Simulation summary

- Ga2In2Sn (P4/mbm): DFT (r2SCAN) avg. Bader charge (In) 0.22 e, avg. Bader charge (Ga) -0.19 e, avg. Bader charge (Sn) -0.06 e
- LiNbOsGe (F-43m): SCAN E_form -0.53 eV/atom
- KGd2AgS4 (Cmcm): DFT (r2SCAN) E_hull 9 meV/atom, cohesive energy 4.78 eV/atom, density 4.99 g/cm3
- monoclinic AlNbO4, hydrogen interstitial defect: r2SCAN with HSE06 band edges E(0/+1) - E_VBM 3.91 eV, E_CBM - E(0/+1) 1.20 eV
- CuNi2Ru (P-6m2), +0.5% biaxial strain parallel to (11-20): DFT (r2SCAN) lowest zone-center optical phonon frequency (negative if imaginary) 93.90 cm⁻¹
- BaPdTe (P6_3/mmc): r2SCAN and r2SCAN+rVV10 highest polar LO phonon frequency 147 cm⁻¹
- HoMn2O5 (Pbam): r2SCAN+U (remark: 4f levels left out; 4f moments left out) rate of change of the band gap with pressure 6.6 meV/GPa, calculated band gap volume deformation potential -1.15 eV, calculated hydrostatic deformation potential of the lowest direct gap (dE/d ln V) -1.05 eV, volume dependence of the magnetic moment, ∂ln m/∂ln V 0.28, bulk modulus of elasticity 173 GPa
- Mn5Ru6Ge (Cmmm): DFT (r2SCAN) ρλ along the worst axis 19.8 ×10⁻¹⁶ Ω m², spin polarization of the current 50 %
- TiCuAl (P4/nmm): DFT (PBEsol) lowest zone-center optical phonon frequency (negative if imaginary) 117.9 cm⁻¹, basal-plane ρ_e-ph at room temperature 26.26 μΩ·cm, ρ_ph(300 K) along c 34.17 μΩ·cm, electron-phonon mass enhancement parameter λ 0.465, electron mean free path (EMFP) at room temperature 7.200 nm
- Ni2In-type CaH2 (P63/mmc), started as P63/mmc: PET-OMAD-S (machine-learned potential) atomic volume 10.7 A^3/atom; vs experiment: CaH2 (Pnma): volume 11.98 Å³/atom (diffraction)
- Cu2O3Sr (Cmmm), for T = 300 K: DFT (r2SCAN) phonon thermal conductivity (κ_ph) 8.2 W/m·K, lattice thermal conductivity without isotope scattering 8.2 W/m·K, κ_lat (grain size 100 nm) 5.7 W/m·K, phonon thermal diffusivity D_ph 3.1 mm²/s, volumetric heat capacity at constant volume 2.62 MJ/(m³ K), heat-capacity-weighted anharmonic phonon linewidth as a percentage of frequency 2.4
- Cu2ZnGeTe2S2 (C2), electrons: HSE06 with spin–orbit coupling Seebeck coefficient at 600 K and a carrier concentration of 1e+18 cm⁻³ -497 μV/K, Seebeck coefficient at 600 K and a carrier concentration of 1e+19 cm⁻³ -304 μV/K, Seebeck coefficient at 600 K and a carrier concentration of 1e+20 cm⁻³ -136 μV/K, Seebeck coefficient at 600 K and a carrier concentration of 1e+21 cm⁻³ -47 μV/K